trigonal HfSn₂ZrSe₈ [P3m1] by HSE06 => calculated E_gap 1.07 eV
monoclinic LaNbO₄ [P2₁/c] by HSE06 => calculated E_gap 4.91 eV; vs measured: LaNbO4 (monoclinic fergusonite, C2/c): band gap 4.35 eV (powder, UV-vis diffuse reflectance)
Y3C [R-3c], on the lattice of Y3O by HSE06 => calculated E_gap 0.00 eV
C18H12F4MnN2O6 [P-1] by HSE06 => calculated E_gap 2.83 eV
RbBiCr4O14 [P21/c] by HSE06 => calculated E_gap 3.42 eV
Pd3In [Pm-3m], (311) surface, 6.0 Å film by HSE06 => calculated E_gap 0.00 eV
C4H8N12O6 [P21/c] by HSE06 => calculated E_gap 3.16 eV
cubic Ne [Im-3m], (001) plane strained biaxially by +2% by revPBE0 => calculated E_gap 15.78 eV; vs measured: unstrained Ne (solid, Fm-3m): band gap 21.3 eV
orthorhombic Ru₅AuGa₆ [Immm] by r2SCAN+rVV10+SOC => calculated E_gap 0.00 eV
triclinic Al(NH₃)₃Cl₃ [P-1] by HSE06 => calculated E_gap 6.46 eV
Sb3AsS6 [Pmc21], sheet, 1 layer by HSE06+D3(BJ) => calculated E_gap 1.59 eV
tetragonal Ti₄NiPd [P4/mmm] by mBEEF => calculated E_gap 0.00 eV
Ca4Sn2SeO7 [Pm] by r2SCANh => calculated E_gap 1.44 eV
orthorhombic MnAlIn [Imma] by r2SCAN+SOC (remark: not the ground state) => calculated E_gap 0.00 eV
monoclinic La₂YTa₂SbO₁₂ [C2/c] by HSEsol => calculated E_gap 5.14 eV
triclinic Mn₃Se₄ [P-1] by HSE06 => calculated E_gap 0.00 eV